{"compound": "orthorhombic perovskite lanthanum indium oxide", "method": "DFT-r2SCAN", "r2SCAN full-QHA average linear CTE at 300 K [10⁻⁶/K]": 8.1, "absolute ratio of negative- to positive-Grüneisen mode contributions to thermal expansion at 300 K, calculated with r²SCAN [%]": 0.00, "experiment": "linear thermal expansion coefficient 8.4 10⁻⁶/K (polycrystal, 300 to 1100 K, quartz dilatometer)"}
{"compound": "Cu2MgSiSe4", "space_group": "I-42m", "method": "DFT-r2SCAN", "r2SCAN full-QHA average linear CTE at 300 K [10⁻⁶/K]": 9.4, "absolute ratio of negative- to positive-Grüneisen mode contributions to thermal expansion at 300 K, calculated with r²SCAN [%]": 14, "minimum eigenvalue of the thermal expansion tensor at T = 300 K calculated with r2SCAN [10⁻⁶/K]": 8.3, "highest linear thermal expansivity over all directions at 300 K from r2SCAN [10⁻⁶/K]": 10.3, "coefficient of linear thermal expansion α along the lowest-expansion axis (300 K, r²SCAN) [10⁻⁶/K]": 8.3}